| Formula | Symmetry | System | Method | Remark | Result | measured |
|---|---|---|---|---|---|---|
| H\|Si3\|H at −2% strain with 19.5×10¹² electrons per cm² | - | - | VASP (PBE, rigid bands) | - | Stark shift of the gap -14 meV | - |
| SmPtSb | P63mc | - | the free ion's multiplets | - | free f ion's effective moment at 300 K 1.6 μB | - |
| Mg8PdHg | P4/mmm | - | r2SCAN, from the optical spectrum | - | plasma energy of the free electrons 6.47 eV | - |
| Ba3Ni2NbO9 | R3m | - | r2SCAN+U | - | density 6.16 g/cm³ | - |
| cubic aluminum arsenide | - | at 2 GPa | PBE+D3 | - | volume 22.5 Å³ per atom | AlAs (F-43m) at ambient pressure: volume 22.67 Å³/atom (diffraction) |
| calcite calcium carbonate | R-3c | -0.8% biaxial strain in the (0001) plane | DFT (PBEsol) | - | lowest optical phonon at the zone centre (negative if imaginary) 94.32 cm⁻¹ | - |
| LuZrSb | I4/mmm | - | r2SCAN+rVV10 | - | formation energy -0.86 eV per atom | - |
| TlBi3O4Br2 | P4/mmm | - | r2SCAN+rVV10 | - | density 8.59 g/cm³; cohesive energy 3.71 eV/atom | - |
| Ba2HfPoO6 | Fm-3m | - | hybrid DFT (HSE06) | - | formation energy -2.57 eV per atom | - |
| LiUN2 | I4_1/amd | - | DFT (r2SCAN) | - | largest atomic moment 0.95 μB; magnetisation 0.00 T; lead of parallel spins over the best other order -34 meV per magnetic atom | - |
| TaWGe4 | P4/mmm | on the lattice of TaWSi4 | DFT (PBEsol) | - | mean distance to the nearest neighbour 2.631 Å; mean distance from the Ge site to its 10 nearest neighbours 2.646 Å | - |
| Li3Au2I5 | C2221 | gap: HSE06, wavelength: 589, thickness: 500 | r2SCAN+rVV10 with independent particles and HSE06's gap, where absorption reaches 1 per μm | by direct transitions alone, 0.40 eV above the indirect gap | photon energy at which absorption reaches 1 per μm 3.66 eV | - |
| InGaSeTe | P-6m2 | +1% biaxial strain in the (0001) plane | PET-OMat-S+D3(BJ) (machine-learned potential) | - | lowest optical phonon at the zone centre (negative if imaginary) 17.75 cm⁻¹ | - |
| HoAl2 | Fd-3m | - | DFT (PBEsol) | - | rise of pressure for each kelvin at fixed volume and 300 K by PBEsol 2.88 MPa/K; absolute value of the change of pressure for each kelvin at fixed volume and 300 K by PBEsol 2.88 MPa/K | - |
| AuCrSe4 | P2/m | - | DFT (r2SCAN) | - | electron effective mass 0.63 electron masses | - |
| Z-phase NbCrN | - | - | DFT (r2SCAN) | - | lattice constant a 3.006 Å; lattice constant c 7.360 Å | a = 3.029, c = 7.36 Å (powder X-ray diffraction) |
| 211 MAX phase vanadium aluminum carbide | - | - | DFT (PBE) | - | calculated band gap 0.00 eV | band gap 0 eV (MAX phase, a metal, no gap) |
| Lu2O2IBr | P4/nmm | - | DFT (r2SCAN) | - | electrons' least distance to the next band, among the states near their edge 0.00 eV; holes' least distance to the next band, among the states near their edge 0.00 eV; mean hole mass within the layers in r2SCAN 0.46 mₑ | - |
| UN | Fm-3m | - | DFT (PBE) | - | density 14.50 g/cm³; energy above competing phases -156 meV/atom; cohesive energy 7.06 eV/atom; states at Fermi level 1.90 per eV per atom | density 14.4 g/cm³ (fcc), cohesive energy 1286 kJ/mol (heats of formation) |
| LiMg4Au5Ge5 | Imm2 | - | r2SCAN, for the best-conducting or the mean polarisation | - | energy of the lowest plasmon for the best-conducting or the mean polarisation 2.53 eV | - |
| MoZn2 | Fd-3m | element: Zn | PBEsol, harmonic | - | lowest optical phonon at Γ (negative if imaginary) by PBEsol 101 cm⁻¹; highest phonon at Γ without the LO shift by PBEsol 376 cm⁻¹; lowest phonon among the waves that double the cell (negative if imaginary) by PBEsol 99 cm⁻¹; most imaginary phonon (negative, or 0 if there is none) by PBEsol 0 cm⁻¹; top of the phonon spectrum by PBEsol 376 cm⁻¹; mean phonon frequency by PBEsol 182 cm⁻¹ | - |
| Pb4Te3Se | Pm-3m | - | GFN1-xTB (tight binding) | doubtful: the cell and its end members may not have kept one structure | energy of mixing from PbSe and PbTe in the Fm-3m structure 26.64 meV/atom | - |
| ScYAlN3 | Cc | - | DFT (PBEsol) | doubtful | hole mass (harmonic mean over directions) 1.408 m_e | - |
| Ba5O4(OH)2 | P-3m1 | - | HSE06+D3 | - | calculated band gap 3.58 eV | - |
| NaV2ReO9 | P4/n | - | DFT (r2SCAN) | - | electronic permittivity 3.64; lowest optical vibration 37 cm⁻¹; highest vibration at Γ, with the longitudinal shift 1111 cm⁻¹; largest principal refractive index 2.00; largest principal Born charge of V 7.71 e | - |
| defect chalcopyrite HgIn2Te4 | I-4 | - | r2SCAN+rVV10 | - | static dielectric constant 13.9 | HgIn2Te4 (defect stannite, I-42m): static permittivity 11.06 (single crystal, in the basal plane, 300 K, infrared reflectivity) |
| Zr5IrBi3 | P6_3/mcm | - | a learned potential, Reuss's bound at 300 K, on a structure that the potential relaxed and DFT didn't | - | Reuss bulk modulus at 300 K by a learned potential 110.9 GPa | - |
| B1 titanium monocarbide | - | -0.8% biaxial strain in the (110) plane | DFT (PBEsol) | - | phonon-limited resistivity at 300 K 11.8 μΩ cm | unstrained TiC (NaCl type, Fm-3m): resistivity 60 μΩ cm |
| B2 ZrPt | - | - | DFT (r2SCAN) | - | density 12.74 g/cm³; energy above competing phases 231 meV/atom; cohesive energy 6.66 eV/atom; states at Fermi level 0.94 per eV per atom | - |
| TiSiSe | P4/nmm | on the lattice of HfSiSe | DFT (LDA) | - | calculated band gap 0.00 eV | - |
| Al2NP | P3m1 | - | DFT (PBEsol) | doubtful: the k-mesh, or the interpolation on it, may be too coarse | thermal expansion coefficient across the c axis at 300 K 6.319 10⁻⁶/K; thermal expansion coefficient along the c axis at 300 K 1.215 10⁻⁶/K | - |
| Zr2Se3Te | Cm | sheet, 1 layer | PBE+D3(BJ) | - | formation energy -1.10 eV per atom | - |